DFT results

- Ti3GeO8 (space group C222), Nb on Ti's site, site 4k at 0.25 0.25 0.75: DFT-HSE06 (remark: further charges may be stable) (+/0) level relative to the valence band maximum 3.86 eV, (+/0) level's depth below the conduction band minimum 0.10 eV
- AlB2-type vanadium diboride (space group P6/mmm): DFT-r2SCAN V/N 8 Å³/atom [expt.: volume = 7.93 Å³/atom (295 K, diffraction)]
- BaSr4Al5Sn (space group P-6m2): DFT-r2SCAN nearest-neighbour Al–Al distance 2.71 Å, dNN(Ba–Sn) 3.39 Å, dNN(Sr–Al) 3.39 Å
- Mg4VO5 (space group R-3m): r²SCAN+U shear modulus μ 129 GPa, E 308 GPa
- CsMnSb (space group P4/nmm): r²SCAN+rVV10 ΔE to next VB (same spin) 0.00 eV
- Zn2SnO4 (zinc orthostannate) (space group Cmmm), p-type carriers: r²SCAN+SOC (remark: The undoped crystal's own electrons and holes change the coefficient by 10 μV/K or more up to 10¹⁸ per cm³ at 900 K, and the second set's often at heavier doping and lower temperature too. Those values hang on the gap, and on giving electrons and holes the same relaxation time. r2SCAN usually makes a gap too narrow. HSE06 gives these bands a gap of 2.49 eV) thermoelectric power (TEP) at 300 K with doping of 1e+18 per cubic centimetre 744 μV/K, thermoelectric power (TEP) at 300 K with doping of 1e+19 per cubic centimetre 546 μV/K, thermoelectric power (TEP) at 300 K with doping of 1e+20 per cubic centimetre 348 μV/K, thermoelectric power (TEP) at 300 K with doping of 1e+21 per cubic centimetre 156 μV/K
- SrLaInSeS3 (space group Pmc2_1): DFT-HSE06 theoretical energy gap 1.9 eV
- MnTe (space group F-43m): Meep, on r²SCAN+rVV10 with the gap of HSE06 365 nm extinction ratio as a wire-grid polarizer 12.6 dB, pass-axis transmittance of the wire grid at 365 nm 78 %